1. intermetallic RuIn3 [P4_2/mnm, no. 136]: PBE0 Debye temperature 312 K; vs lab value: Debye temperature = 258 K (single crystal, calorimetric, specific heat)
2. Bi1 Mo2 O10 [P2_1/m, no. 11]: r²SCAN+rVV10 hole mass (at 3° from [101]) 11 m_e, hole mass (at 2° from [10−1]) 35 m_e
3. Cr3Ir [Pm-3n]: r2SCAN highest phonon frequency 289 cm-1, mean phonon frequency 195 cm-1, Debye temperature of the mean phonon frequency 375 K, widest phonon gap 16 cm-1, zero point energy 36.3 meV/atom, isochoric specific heat at 298 K 0.265 J/(g K); vs lab value: Debye temperature = 449 K (calorimetric, specific heat)
4. Ge1 Si1 [P2_1, no. 4]: r2SCAN bulk over shear modulus 1.34, longitudinal sound speed 6.56 km/s, transverse sound speed 4.01 km/s, mean sound speed 4.43 km/s, Debye temperature 475 K, minimum lattice thermal conductivity 1.1 W/(m K)
5. intermetallic Ti3MoCo2 [P-3m1, no. 164]: r2SCAN volume 13.8 Å³/atom
6. CdZn3Se4 [P-4m2]: r²SCAN+rVV10 and r²SCAN mean longitudinal polar phonon 29 meV
7. intermetallic CaAg4Au [F-43m, no. 216]: r2SCAN plasma frequency 5.62 eV, rms Fermi velocity 8.09 ×10⁵ m/s, resistivity times mean free path 14.0 ×10⁻¹⁶ Ω m²
8. titanium copper aluminum carbide (Ti3CuAl2C) [Fd-3m, no. 227]: r2SCAN volume 13.6 Å³/atom
9. aluminum sulfide (Al2S3) [Cmc2_1, no. 36]: r²SCAN+rVV10 electron mass within layers 0.52 m_e, electron density of states mass 0.93 m_e, effective density of conduction states at 300 K 2.3e+19 per cm³, distance to the next conduction band 1.07 eV, hole mass 1.4 m_e, hole mass within layers 3.0 m_e
10. C54 TiSi2 [Fddd, no. 70], interstitial boron diffusion: r2SCAN migration barrier (along [1 1 0]) 1.71 eV, upper bound on the migration barrier (in all three dimensions) 2.00 eV
11. Ga3 N1 O3 [P1, no. 1]: r2SCAN energy above hull 82 meV/atom, cohesive energy 4.71 eV/atom, density 4.93 g/cm³
12. BaZnF4 [I4/mcm]: r2SCAN electrons per atom (filled shells, Ba 5p) 5.9, band centre from the valence band top (filled shells, Ba 5p) -9.11 eV, electrons per atom (filled shells, Zn 3d) 9.9, band centre from the valence band top (filled shells, Zn 3d) -3.50 eV, electrons per atom (filled shells, F 2p) 5.8, band centre from the valence band top (filled shells, F 2p) -2.12 eV
13. strontium thorium plutonium nitride (Sr3Th2PuN6) [C2/m, no. 12]: r2SCAN volume 17.7 Å³/atom
14. BaTe(100)/Sc2O2S(0001): r²SCAN+rVV10 work of separation 0.418 J/m², shortest distance across 2.84 Å, interface dipole -0.262 eV
15. sodium magnesium chromium hydride (Na2MgCrH6) [P4/mmm, no. 123]: r2SCAN field gradient's asymmetry (Cr) 0.00, quadrupole coupling size (Cr) 2.04 MHz, highest NQR line (Cr) 1.02 MHz
16. potassium rhenium fluoride (K2ReF6) [P-3m1, no. 164]: r2SCAN energy of formation -2.77 eV/atom